DFT results

- bismuth triazide (Bi(N₃)₃) (R3̄): G0W0 with spin-orbit coupling calculated Eg 3.65 eV
- LuMgCrO₄ (Imma): HSE calculated Eg 4.43 eV
- Ca₄MgPd₃ (I4/mcm): r²SCAN calculated Eg 0.00 eV
- chalcopyrite CuAlSe2 (I-42d), on the r2SCAN structure: r2SCAN0 calculated Eg 3.26 eV [measured: band gap = 2.65 eV]
- Rh₃Zn₂In (P4/mmm): PBEsol+SOC calculated Eg 0.00 eV
- K2Mn3F8 (C2/m): HSE calculated Eg 4.34 eV
- Li2SrSbH (Cmcm): r²SCAN calculated Eg 1.45 eV
- CrCoP (Pnma): HSE calculated Eg 0.00 eV